We ran DFT-HSE06 on Ba3O [Cmme] and found that its calculated Eg is 0.00 eV. When the Ni(Zn) defect in Dy2ZnS4 [Pnma] is calculated with r²SCAN with HSE06 band edges (remark: 4f levels left out), the transition level ε(+/0) measured from the VBM is 0.58 eV, the donor ionization energy (+/0) is 2.74 eV, the acceptor ionization energy (0/-) is 2.06 eV, the transition level ε(0/-) measured down from the CBM is 1.27 eV, the transition level ε(-/2-) measured from the VBM is 2.86 eV and the transition level ε(-/2-) measured down from the CBM is 0.47 eV. We ran r²SCAN+rVV10 on C2H12B2N2 [P21/c] and found that its energy above the convex hull is 205 meV per atom, its energy of cohesion is 3.90 eV per atom and its density is 1.11 g/cm³. When F-43m GaN(110) on C2/c Ta2O5(110) is calculated with r²SCAN+rVV10, the work of separation W_sep is 1.37 J/m^2, the minimum distance across the interface d_min is 1.92 angstrom and the interfacial dipole energy is 0.369 eV. When SrCu2CdF8 [I-4] is calculated with DFT-HSE06, the maximum absolute site-projected moment within Cu spheres is 0.82 μB. We ran DFT-r2SCAN on NiPtSi [Pnma] and found that its ε2^inter(3 eV) is 9.8 and its ε2^inter(5 eV) is 7.5. When ZrTi3Si4 [Cm] (+2% uniaxial strain along [100]) is calculated with DFT-PBEsol, the calculated Eg is 0.00 eV. We ran DFT-r2SCAN on lithium aluminum molybdate [P-1] and found that its B0 is 71 GPa. When Pa2N3Cl [C2/m] is calculated with r²SCAN+rVV10, the energy above the convex hull is 0.0 meV per atom, the energy of cohesion is 6.98 eV per atom, the density is 8.65 g/cm³ and the E_form (SOC) is -2.101 eV per atom. We ran DFT-HSE06 on Cs3WF7 [P4/mbm] and found that its calculated Eg is 2.14 eV. When HfTiAl [P63/mmc] is calculated with TPSS, the formation enthalpy is -0.25 eV per atom. We ran DFT-r2SCAN on Ba2TiSnO6 [P4/mmm] (remark: doubtful) and found that its mh* (harmonic average over directions) is 1.162 m_0. When Zr2TiNbN [P4/mmm] is calculated with DFT-r2SCAN, the reflectance at 450 nm is 49 %, the reflectance at 550 nm is 55 %, the reflectance at 633 nm is 56 % and the reflectance at 650 nm is 57 %. When MgTi2C [R-3m] is calculated with PBEsol+SOC, the calculated Eg is 0.00 eV. We ran r²SCAN+rVV10 on ZrTiAl [P63/mmc] and found that its B0 is 114 GPa. When Ag8SnSe6 [Pmn21] is calculated with PBE+D3 (remark: it relaxed far from the starting structure), the formation enthalpy is -0.10 eV per atom. Experimentally, it has a formation enthalpy of -320.4 kJ/mol, or -0.2214 eV/atom (EMF with Ag4RbI5 solid electrolyte). When γ-TiCu [P4/nmm] (-1.2% biaxial strain in the (100) plane) is calculated with EAM (force field) (remark: without LO-TO splitting), the highest-frequency Γ mode without LO–TO splitting is 267 1/cm. We ran r²SCAN shifted to the HSE06 gap on KCa2NpO6 [R3] and found that its n(0) is 1.92, its high-frequency dielectric constant ε∞ is 3.69, its 589 nm refractive index is 1.98, its optical birefringence (λ → ∞) is 0.023, its refractive-index anisotropy at 589 nm is 0.025 and its Abbe no. is 21. When K2SiO2(NH2)2 [P21/c] is calculated with DFT-HSE06, the high-frequency dielectric constant ε∞ is 2.52, the RI is 1.59, the n_max − n_min is 0.010, the below-bandgap Fresnel reflectance is 0.052 and the clamped-ion polarisability is 10.0 Å³ per formula unit. When a ZnSe(110)/CuInS2(110) stack is calculated with r²SCAN+rVV10, the work of separation W_sep is 1.19 J/m^2, the minimum distance across the interface d_min is 2.30 angstrom and the interfacial dipole energy is -0.0412 eV. When the (112) face of TiFePt2 [I4/mmm] (TiFePt2 termination above TiFePt2) is calculated with DFT-r2SCAN, the Ti magnetic moment (topmost sites, within atomic spheres) is 0.37 μB and the Fe magnetic moment (topmost sites, within atomic spheres) is 3.30 μB. When Pt6Cu5Si [Cmmm] is calculated with DFT-r2SCAN, the Pt–Si nearest-neighbor distance is 2.52 angstrom and the Pt–Cu nearest-neighbor distance is 2.55 angstrom. When K3Na2SnAs3 [Cmce] is calculated with r²SCAN+rVV10, the energy above the convex hull is 0.0 meV per atom, the energy of cohesion is 2.58 eV per atom, the density is 3.22 g/cm³ and the E_form (SOC) is -0.613 eV per atom. We ran r²SCAN+rVV10 on a Hf5Te4(110)/SrMoO4(001) stack and found that its minimum distance across the interface d_min is 1.98 angstrom and its interfacial dipole energy is -0.04 eV.